Computed values

formula, space group, theory, result, measured
Rb2KVI6, R-3, r²SCAN+U+rVV10, mean Bader basin volume V_Bader of Rb 32.2 Å3; mean Bader basin volume V_Bader of K 21.7 Å3; mean Bader basin volume V_Bader of V 11.7 Å3; mean Bader basin volume V_Bader of I 53.7 Å3, -
tetragonal Y4Mg3Cd, #123, r2SCAN, reflectivity at 450 nm 53 %; reflectivity at 550 nm 52 %; reflectivity at 633 nm 52 %; reflectivity at 650 nm 53 %, -
orthorhombic Cs2CoCl4, #62, r²SCAN+U+rVV10, mean Bader effective charge Q_B of Cs 0.88 e; mean Bader effective charge Q_B of Co 1.19 e; mean Bader effective charge Q_B of Cl -0.74 e, -
NaCl-type AgF, -, "PET-MAD (a learned potential that was trained on r²SCAN), at its own relaxed structure and not DFT's", volume 15 Å3/atom, volume = 14.89 Å³/atom (diffraction)